Pt6AlGe in I-42m | r²SCAN | electric field gradient Vzz at Al: -1.72 ×10²¹ V/m² | η of the EFG at Al: 0.00 | magnitude of the Al quadrupole coupling constant: 6.08 MHz | highest ν_NQR(Al): 1.82 MHz | electric field gradient Vzz at Ge: -6.78 ×10²¹ V/m² | η of the EFG at Ge: 0.00
BiPTe2I2 in Pm | PBEsol+D3 (remark: doubtful) | me*: 0.20 m_e
BaCoTeO6 in C2 | r2SCAN+U and HSE06 (remark: signs depend on the cell's orientation) | piezoelectric constant e14: 0.05 C/m² | piezoelectric constant e16: -0.21 C/m² | piezoelectric constant e21: -0.29 C/m² | piezoelectric constant e22: 0.31 C/m² | piezoelectric constant e23: 0.04 C/m² | piezoelectric constant e25: 0.11 C/m²
ScCo6Ge4Si2 in P6/mmm | r²SCAN | colour parameter L*: 69 | CIELAB a*: 1 | CIELAB b*: -11 | chroma (C*ab): 11
rhombohedral Bi2Te2Se(0001)/cubic Si(100) interface, coincidence cell 4 | r2SCAN+rVV10 | W_sep: 0.632 J/m2 | smallest cross-interface atomic separation: 2.62 Å | dipole-induced potential shift at the interface: -0.132 eV
Ba3Ni2Sb4 in C2/m | r2SCAN+rVV10 | second-order elastic constant C11: 69.0 GPa | second-order elastic constant C12: 19.4 GPa | second-order elastic constant C13: 19.2 GPa | second-order elastic constant C22: 78.6 GPa | second-order elastic constant C23: 29.1 GPa | second-order elastic constant C33: 58.4 GPa
titanium dioxide (TiO2) in P2_1/c, using the HfO2 cell parameters | PBE0 (remark: doubtful: a control may not isolate what it is meant to, or may not be quite as described) | theoretical min. direct gap: 4.993 eV [observed: unstrained TiO2 (anatase, I41/amd): smallest direct gap 3.5 eV]
chalcopyrite zinc tin antimonide, (110) surface plane | RPBE | RPBE adsorption energy of C: 4.30 eV
WFe2Ni2 in C2/m | r2SCAN + spin-orbit coupling | MAE density: 2.48 MJ/m³ | magnetic anisotropy energy (MAE): 0.46 meV per magnetic atom | anisotropy field: 6.1 T | κ (magnetic hardness): 1.74 | upper bound on (BH)_max: 205 kJ/m³ | net spin magnetization: 1.01 T
KNiPuF6 in P312 | HSE06 | theoretical band-gap energy: 3.83 eV
lanthanum oxide (La2O3) in P-3m1, B_i migration, hexagonal, charge state -1, unpaired electrons: 2 | r²SCAN (remark: If the spin changes on the way, to 0 unpaired electrons, the barrier in r2SCAN could be as low as 1.32 eV; If the spin changes on the way, to 0 unpaired electrons, the barrier in HSE06 could be as low as 1.39 eV) | migration energy barrier Em parallel to the (0 0 1) plane: 1.61 eV
ZnTaN2 in Pmmn | r²SCAN | volume: 14.7 A^3/atom
LaIn3S6 in P21/m | HSE06 | theoretical band-gap energy: 1.97 eV
Tl3Mn2Br2Cl5 in I4/mmm | r2SCAN+U+rVV10 | energy above the convex hull: 9 meV atom⁻¹ | density: 5.39 g/cm^3 | formation enthalpy with spin-orbit coupling: -1.291 eV atom⁻¹
PdCoO2 delafossite, external pressure of 2.5 GPa | HISS | theoretical band-gap energy: 0.00 eV [observed: PdCoO2 (R-3m) at ambient pressure: band gap 0 eV (a metal, no gap)]
MgRh4Al3 in P4/mmm | r²SCAN | volume: 13.5 A^3/atom
CsKCaH4 in I4mm | r²SCAN | ΘD (elastic): 259.4 K
Sc2SiGe in Amm2, +2.25% [010]/[001] shear strain | r²SCAN | lowest zone-center optical phonon frequency (negative if imaginary): 152.5 cm⁻¹
Ge2SeTe, sheet | r²SCAN (remark: doubtful) | VBM depth below vacuum: 4.08 eV
RbMnP2O7 in P2_1/c | r2SCAN+U | second-order elastic constant C44: 26.0 GPa | second-order elastic constant C55: 30.6 GPa | second-order elastic constant C66: 54.2 GPa | second-order elastic constant C15: -2.0 GPa | second-order elastic constant C25: 2.8 GPa | second-order elastic constant C35: 1.8 GPa
Mg4Zn2Ga5 in P2/m | r²SCAN | colour parameter L*: 94 | CIELAB a*: 0.00 | CIELAB b*: 4 | chroma (C*ab): 4
Ta3W2Ti in P3m1 | MS0 | density of states within about 0.2 eV of the Fermi energy: 1.045 states/eV per atom
MgNi3Zn4 in P4/mmm | r²SCAN | bare intraband plasma frequency ħω_p: 5.97 eV | smallest principal Drude plasma energy ħω_p: 5.38 eV | lowest plasmon excitation energy: 13.37 eV | negative of the ratio of the real to the imaginary part of the permittivity at 633 nm: 0.36 | solar absorptance αs (opaque): 35 % | luminous transmittance T_lum for a 10 nm thin film: 37 %
Bi25GaO39 in P1, substitutional Ni impurity at the Ga site | HSE06 | double donor level (2+/+) above Ev: 0.26 eV | double donor level (2+/+) below Ec: 3.16 eV | donor level (+/0) above Ev: 0.33 eV | donor level (+/0) below Ec: 3.10 eV | acceptor level (0/-) above Ev: 1.56 eV | acceptor level (0/-) below Ec: 1.87 eV